First-principles data

crystal; symmetry; case; method; remark; result; experimental value
C25H31O2Rh; #1; -; HSE06; -; "calculated Eg^dir 3.49 eV; bandgap calculated with spin–orbit coupling (SOC) 3.48 eV"; -
Mn2O3; Ia-3; -; PBEsol; -; minimum optical phonon frequency ω_min at the Γ point (imaginary modes negative) 115.9 1/cm; -
LaAcNi2Sb2; #164; -; r²SCAN; -; "minimum Ni–Sb interatomic distance 2.56 Å; minimum La–Sb interatomic distance 3.31 Å; minimum Ac–Ni interatomic distance 3.40 Å"; -
NH3SO3; Pbca; -; r2SCAN+rVV10 shifted to the HSE06 gap; -; "RI at 589 nm (along a) 1.61; refractive index n along [010] at λ = 589 nm 1.61; refractive index nc at 589 nm 1.62"; refractive index = 1.553 (298 K)
germanium-I; -; pair made of oxygen in an interstitial position and a bismuth substitutional; HSE06; the host may rearrange around Bi_Ge–O_i(-1); M_tot (q = -1) 0 μ_B; -
ScInS2; #166; native scandium interstitial, in the growth regime where the defect forms most readily; r2SCAN with HSE06 band edges; further charges may be stable; formation energy with the Fermi level at midgap 2.33 eV; -
HgGeSe; #11; -; r2SCAN+rVV10; -; "modulus of rigidity 11.2 GPa; elastic modulus 29.9 GPa; Poisson coefficient 0.33; volumetric mass density 8.02 g/cc; bulk modulus −V(∂P/∂V) 26.7 GPa; elastic anisotropy (universal index) 4.9"; -
BaInGa2Ge; #44; -; r²SCAN; -; "Ba 5p PDOS per atom integrated over occupied states 5.9; occupied Ba 5p band centre relative to EF -14.32 eV; In 5s PDOS per atom integrated over occupied states 1.2; occupied In 5s band centre relative to EF -5.85 eV; In 5p PDOS per atom integrated over occupied states 2.0; occupied In 5p band centre relative to EF -4.02 eV"; -
La6CN3F2; #12; -; r²SCAN; -; "L* value 49; CIELAB red-green coordinate a* 8; b* 10; C* value in CIELAB color space 13"; -
Cu5ZnAl4; #123; -; r²SCAN; -; "imaginary part of the interband dielectric function at 0.5 eV 50; imaginary part of the interband dielectric function at 0.75 eV 30; imaginary part of the interband dielectric function at 1 eV 34; imaginary part of the interband dielectric function at 1.25 eV 43; imaginary part of the interband dielectric function at 1.5 eV 46; imaginary part of the interband dielectric function at 2 eV 38"; -
clinocervantite (antimony dioxide); -; -; r2SCANh; -; atomic volume 12.8 Å3/atom; volume = 12.66 Å³/atom (diffraction)
La3CuAg3; Imm2; -; r²SCAN; -; "Ag 4d PDOS per atom integrated over occupied states 9.7; occupied Ag 4d band centre relative to EF -5.22 eV"; -
a-Hf33.33O66.67; -; carbon in an interstitial position, mean value for the sites sampled; r²SCAN; "the same calculation in HSE06 failed its lab check; a learned potential made the glass"; "E(−/3−) - E_VBM 3.14 eV; E(2−/4−) - E_VBM 3.22 eV; E(2+/2−) - E_VBM 2.84 eV; E(2+/4−) - E_VBM 2.97 eV"; -
Hf4AlGeN2; P-6m2; -; r²SCAN; -; "real part ε1 of the complex permittivity for 633 nm light 0.18; imaginary relative permittivity (2nk) at 633 nm 17"; -
Pb2Cd2SnSe5; #2; under an applied pressure of 1 GPa; optB88-vdW; -; calculated direct gap Eg,dir 0.989 eV; -
Sn6TeSe2S3; C2/m; -; r2SCAN+rVV10; -; "plasma energy 0.84 eV; root mean square (RMS) electron velocity on the Fermi surface 4.64 ×10⁵ m/s; ρ·λ 342 ×10⁻¹⁶ Ω m²; lowest plasma frequency ωp 0.69 eV; plasma frequency along the direction where it is highest 0.95 eV; resistivity × MFP along the best axis 262 ×10⁻¹⁶ Ω m²"; -
ErBi/α-Ga2O3 (0001) interface; -; -; r2SCAN with HSE06 band edges; "this method failed its lab check; 4f levels left out"; "electron barrier height 0.14 eV; hole barrier height 4.49 eV"; -
FeOF; Pmc21; -; r2SCAN+U; -; "hole mass along the a-axis 1.9 m_e; b-axis hole mass mh,b 2.5 m_e; hole effective mass along the c axis 3.0 m_e"; -
Fe2P2O7; P-1; -; HSE06; -; maximum absolute local magnetic moment on Fe (atomic-sphere integration) 3.43 μ_B; -
Ca2Ag3Al; P63/mmc; -; r²SCAN; -; "modulus of rigidity 30.5 GPa; elastic modulus 78.6 GPa; Poisson coefficient 0.29; volumetric mass density 5.55 g/cc; bulk modulus −V(∂P/∂V) 62.7 GPa; elastic anisotropy (universal index) 0.11"; -
Sc10Ge6C; P-31m; (0001) surface, ending in 3 Ge over 3 Sc; r²SCAN; -; work function Φ 4.38 eV; -
monoclinic In2Ge2O7 (110) covered by cubic TbMg (100); -; -; r2SCAN+rVV10; -; "minimum distance across the interface d_min 2.05 Å; dipole potential step across the interface -1.78 eV"; -
NbWMo4; Cmm2; -; PET-OMAD-S (machine-learned potential); -; B0 245 GPa; -
Cu3MgFe2O8; R-3m; -; r2SCAN+U; -; "modulus of rigidity 60.8 GPa; elastic modulus 165 GPa; Poisson coefficient 0.35; volumetric mass density 5.31 g/cc; bulk modulus −V(∂P/∂V) 189 GPa; elastic anisotropy (universal index) 0.88"; -